Computed values

Formula, Symmetry, Theory, Bulk modulus [GPa], experiment
NaCrSi2O6, C2/c, vdW-DF2, 116, "bulk modulus 134 GPa (with a fitted pressure derivative of 2.0, by high-pressure x-ray diffraction, on a single crystal)"